Simulation summary

Calculations on the (100) surface of PtNi6Zn2 in C2/m (7.6 Å film) with PBEsol+DMFT yield a γel of 162.18 mJ/(mol K²). Calculations on Li2CdGeS4 in #31 with DFT (r2SCAN) yield a phonon entropy at 50 K of 25.6 J/(mol K), a phonon entropy at 100 K of 70.4 J/(mol K), a phonon entropy at 200 K of 154.4 J/(mol K), a phonon entropy at 298 K of 219.2 J/(mol K), a phonon entropy at 600 K of 348.8 J/(mol K) and a phonon entropy at 1000 K of 448.8 J/(mol K). With DFT (r2SCAN), we obtain for Zr3GaCN in #164 a distance to the convex hull of 74 meV atom⁻¹, an atomization energy per atom of 6.58 eV/atom, a total density of states (TDOS) at EF of 0.36 per eV per atom, a bare electronic specific heat coefficient γ of 5.16 mJ/(mol K²) and a D_calc of 6.71 g/cc. With DFT-PBEsol, we obtain for CaMg in #65 a mean linear thermal expansivity at 300 K of 21.36 ×10⁻⁶ K⁻¹, a Grüneisen parameter at 300 K of 1.266, a Cp (300 K) of 50.28 J/(mol K) and a third-law entropy at 298.15 K of 74.58 J/(mol K). Calculations on Ru3Rh2Co2 in #12 with PBEsol+DMFT yield a γel of 35.791 mJ/(mol K²). With a learned potential, harmonic, at constant volume, without any electrons' part, on a structure that the potential relaxed and DFT didn't, we obtain for Y4CN in C2/m a harmonic heat capacity at 298 K by a learned potential of 132.0 J/(mol K). With r²SCAN+rVV10, we obtain for MgCdSe2 in #8 a phonon entropy at 50 K of 26.0 J/(mol K), a phonon entropy at 100 K of 60.8 J/(mol K), a phonon entropy at 200 K of 114.8 J/(mol K), a phonon entropy at 298 K of 151.2 J/(mol K), a phonon entropy at 600 K of 218.4 J/(mol K) and a phonon entropy at 1000 K of 268.8 J/(mol K). Calculations on TbTe3 in #63 with r²SCAN+rVV10 (remark: 4f levels left out) yield a distance to the convex hull of 0.0 meV atom⁻¹, a total density of states (TDOS) at EF of 0.20 per eV per atom, a bare electronic specific heat coefficient γ of 1.92 mJ/(mol K²), a D_calc of 7.51 g/cc and an E_form (SOC) of -1.091 eV/atom. In experiments on TbTe3 (Cmcm), the formation enthalpy is -386.7 kJ/mol (powder, 298 K, EMF of concentration cells).